Simulation summary

DFT (PBEsol) predicts that orthorhombic ordered Hf0.5Zr0.5B2 (Pmmm, orthorhombic) has a lowest optical phonon at the zone centre (negative if imaginary) of 200.3 cm⁻¹, a mean linear thermal expansion coefficient at 300 K of 4.654 10⁻⁶/K, a mean Grüneisen parameter at 300 K of 1.343, a heat capacity at constant pressure at 300 K of 48.21 J/(mol K) and an entropy at 298.15 K of 38.31 J/(mol K). PET-OMAD-S (machine-learned potential) predicts that orthorhombic GaAl2N3 (Immm, orthorhombic) has a lowest optical phonon at the zone centre (negative if imaginary) of 193.5 cm⁻¹, a mean linear thermal expansion coefficient at 300 K of 8.759 10⁻⁶/K, a mean Grüneisen parameter at 300 K of 1.956, a heat capacity at constant pressure at 300 K of 107.70 J/(mol K) and an entropy at 298.15 K of 81.72 J/(mol K). When Nb0.75Sb0.25 (alloy, Pm-3n) is measured, the heat capacity is 24.45 J/(mol K) (300 K, heat-pulse calorimetry). PET-OMAD-S (machine-learned potential) predicts that Nb3Sb (Pm-3n) has a lowest optical phonon at the zone centre (negative if imaginary) of 108.0 cm⁻¹, a mean linear thermal expansion coefficient at 300 K of 8.024 10⁻⁶/K, a mean Grüneisen parameter at 300 K of 1.825, a heat capacity at constant pressure at 300 K of 95.96 J/(mol K) and an entropy at 298.15 K of 131.72 J/(mol K). r2SCAN meta-GGA predicts that MgTaNi2 (P4/mmm) has a lowest optical phonon at the zone centre (negative if imaginary) of 145.4 cm⁻¹, a mean linear thermal expansion coefficient at 300 K of 7.468 10⁻⁶/K, a mean Grüneisen parameter at 300 K of 0.965, a heat capacity at constant pressure at 300 K of 96.44 J/(mol K) and an entropy at 298.15 K of 134.64 J/(mol K).